First-principles data

Crystal	Space group	System	Theory	Remark	Result	experiment
Pb(001) on MoN-ended MoN(11−20) (δ-MoN structure)	-	-	r2SCAN+rVV10	-	interface separation energy 1.55 J/m^2; adhesion work (no more than twice the surface energy of the metal) 0.93 J/m^2; θ_c 0 °; separation between the metal and substrate slabs 2.30 Å	-
intermetallic Pd2Au2Zn	C2/m, monoclinic	-	r2SCAN meta-GGA	-	V_zz(Zn) -0.90 ×10²¹ V/m²; asymmetry parameter of the electric field gradient at Zn 0.84; size of the Zn NMR quadrupolar coupling C_Q 2.66 MHz; highest Zn NQR frequency 0.723 MHz	-
CuAu-ordered CuInS2	P-4m2	-	r2SCAN shifted to the HSE06 gap	-	ordinary refractive index at 589 nm 2.74; refractive index along the c axis at 589 nm 2.88	CuInS2 (I-42d): refractive index = 2.5225 (at 10000 nm, along c); CuInS2 (I-42d): refractive index = 2.532 (in the basal plane, prism minimum deviation)
(210)-oriented cubic strontium hafnate surface	Pm-3m, cubic	terminated by half a layer of SrO, with HfO2 beneath	r2SCAN meta-GGA	-	E − E_VBM of occupied surface states 0.17 eV; surface LUMO depth below the bulk conduction band minimum 0.79 eV; scalar surface stress ½ Tr f (positive if tensile) 2.0 N/m	-
titanium chromium aluminum carbide (TiCrAlC)	P6_3mc, hexagonal	-	r2SCAN meta-GGA	-	g(E_F) 0.42 per eV per atom	-
calcium cobalt nickel silicide (CaCoNiSi2)	I-4, tetragonal	-	PBEsol+SOC	doubtful: it includes the strain energy of another functional's geometry	relative energy vs. I-4m2 ordering -8.297 meV per atom	-
Cu2GaTeS2	Cc, monoclinic	-	r2SCAN meta-GGA	-	mean atoms-in-molecules (AIM) basin volume for Cu 14.1 Å3; mean atoms-in-molecules (AIM) basin volume for Ga 14.6 Å3; mean atoms-in-molecules (AIM) basin volume for Te 33.6 Å3; mean atoms-in-molecules (AIM) basin volume for S 23.8 Å3	-
double perovskite Sr2DyNbO6	-	Li_Sr	r2SCAN with HSE06 band edges	-	unpaired-electron count n_unp at a net charge of +1 0.00; unpaired-electron count n_unp at a net charge of 0 1; unpaired-electron count n_unp at a net charge of -1 0.00	-